Reported measurements

composition	unit cell volume (measured)
H9C6SN3 (P-1, Z = 4, 140 K, diffraction)	752.5 Å³, or 9.90 Å³ per atom
CdYb2S4 (spinel, Fd-3m, 56 atoms per cell)	1356 Å³, or 24.21 Å³ per atom
Y4Mo4O11 (Pbam, Z = 4, 293 K, diffraction)	953.1 Å³, or 12.54 Å³ per atom
DySi2Ru2 (I4/mmm, 10 atoms per cell, diffraction)	160.4 Å³, or 16.04 Å³ per atom
FeSi (B20 cubic chiral, P213, 8 atoms per cell, single crystal, 300 K, single-crystal X-ray diffraction)	90.28 Å³, or 11.28 Å³ per atom
LaTeCl (Pnma, Z = 4, X-ray diffraction)	337.1 Å³, or 28.09 Å³ per atom
Ca2Y2Si4H2CO16 (Pnma, Z = 4, diffraction)	1258 Å³, or 11.65 Å³ per atom
Nd4Si2O7Se3 (tetragonal, I41/amd, 128 atoms per cell)	2106 Å³, or 16.45 Å³ per atom